DFT results

compound & symmetry & system & functional & remark & result & measured \\
\hline
RaPtCm$_{2}$O$_{5}$ & P4/mbm & - & r2SCAN & - & net moment 0.00 μB per formula unit & - \\
Cu$_{2}$SiSeS$_{2}$(010) & Imm2 & terminated by Cu over S, from the bulk band edges & HSE06 & - & surface ionization energy 5.24 eV & - \\
cobalt distannide (CoSn$_{2}$) & Fm-3m & (001)-plane biaxial strain: -0.5% & HSE06 & - & volume 18.8 Å³/atom & unstrained CoSn2 (I4/mcm): volume 18.42 Å³/atom (diffraction) \\
PtSnS$_{3}$Se & Cm & neutral Sn on the Pt site (Sn$_{Pt}$), supercell size: 36 atoms & r2SCAN+D3(BJ) & - & mean outward shift of the defect site's first shell of neighbours 0.171 Å; largest shift of a host atom 0.189 Å & - \\
LaAu5 & P6/mmm & - & PBEsol & - & volume 20.5 Å³/atom & - \\
V6NiGe & Pm-3 & - & r2SCAN & - & density 7.03 g/cm³; energy above competing phases 32 meV/atom; cohesive energy 4.82 eV/atom; states at Fermi level 1.00 per eV per atom & - \\
IrSr$_{2}$O$_{3}$ & Immm & - & HSE06 & - & lowest optical phonon at the zone centre (negative if imaginary) 112.8 cm⁻¹ & - \\
full-Heusler SnTiPd$_{2}$ & - & - & r2SCAN & - & states at the Fermi level 0.57 per eV per atom & - \\
Ga$_{3}$Pd$_{6}$Mn & P2$_{1}$/m & - & r2SCAN & - & states at the Fermi level per eV per atom of its element (Mn 3d) 0.18; states at the Fermi level per eV per atom of its element (Pd 4d) 0.23; states at the Fermi level per eV per atom of its element (Ga 4s) 0.057; states at the Fermi level per eV per atom of its element (Ga 4p) 0.32 & - \\
ZnMg$_{8}$N$_{6}$ & P6$_{3}$/mcm & B at the N position (B$_{N}$) & the study of a defect (r2SCAN, against HSE06's band edges, with one trapped carrier's self-interaction removed) & - & defect's formation energy in mid-gap, under the growth that favours it 5.34 eV & - \\
ZnIn$_{2}$Se$_{4}$(100) (I-4) contacted by MoSi$_{2}$(001) (I4/mmm) & - & - & r2SCAN+rVV10 with HSE06 band edges & this method failed a lab check: a barrier's change between two metals on one substrate & electron barrier 0.35 eV; hole barrier 1.47 eV & - \\
KBiCdCl6 & P-31c & - & r2SCAN+rVV10 & - & quadrupole coupling size (Bi) 24.7 MHz; highest NQR line (Bi) 4.12 MHz; field gradient Vzz (Cd) 0.159 ×10²¹ V/m²; field gradient's asymmetry (Cd) 0.00; field gradient Vzz (Cl) -8.42 ×10²¹ V/m²; field gradient's asymmetry (Cl) 0.67 & - \\
Sn$_{2}$PoS$_{6}$ & P-31m & - & r2SCAN+rVV10 & - & mean Bader charge (Sn) 1.67 e; mean Bader charge (Po) 1.48 e; mean Bader charge (S) -0.80 e & - \\
La3YPo4 & Pm-3m & - & PBEsol & - & density of states within about 0.4 eV of the Fermi level 0.741 states/eV per atom; highest zone-centre vibration of the computed cell 140.2 cm⁻¹; shear modulus (Hill average) 13.74 GPa; Young's modulus (Hill average) 38.06 GPa; Poisson's ratio (Hill average) 0.385 & - \\
Ni$_{3}$Si$_{4}$(11-20) & R-3m & t$_{film}$ = 7.2 Å & SevenNet-l3i5 (machine-learned potential) & - & surface energy 1.49 J/m2 & - \\
K2PbHgI4 & C2/m & - & r2SCAN+rVV10 & - & mean Bader charge (K) 0.83 e; mean Bader charge (Pb) 1.03 e; mean Bader charge (Hg) -0.07 e; mean Bader charge (I) -0.65 e & - \\
CdLi$_{2}$SiSe$_{3}$Te & Cm & 0.5 GPa & HSE06 & - & calculated band gap 2.39 eV & - \\
ordered Sn$_{0.75}$Ge$_{0.25}$(100) & P-4m2 & terminated by half a layer of SnGe over 2 Sn & r2SCAN & - & tensile surface stress averaged over directions 0.4 N/m & - \\
K3HCl2 & P-3m1 & - & DSH & - & calculated band gap 6.93 eV & - \\
C$_{14}$H$_{14}$CuN$_{8}$O$_{12}$ & P-1 & - & r2SCAN+rVV10 & - & magnetisation 0.025 T & - \\
MgCuRbCl$_{6}$ & C2 & - & r2SCAN+rVV10 shifted to the HSE06 gap & - & onset of direct absorption at 10 per μm 1.61 eV; efficiency of an ideal solar cell 0.5 μm thick by direct absorption 27.1 % & - \\
ZrSnO4 & Cmmm & (310) surface & r2SCAN & - & surface energy 1.46 J/m2 & - \\
CrTi$_{4}$N$_{5}$(110) & I4/mmm & t$_{film}$ = 8.4 Å & PBEsol & not the ground state & surface energy 1.46 J/m2 & - \\
CuGe & P6$_{3}$/mmc & - & r2SCAN & - & mean Bader charge (Cu) -0.08 e; mean Bader charge (Ge) 0.08 e & - \\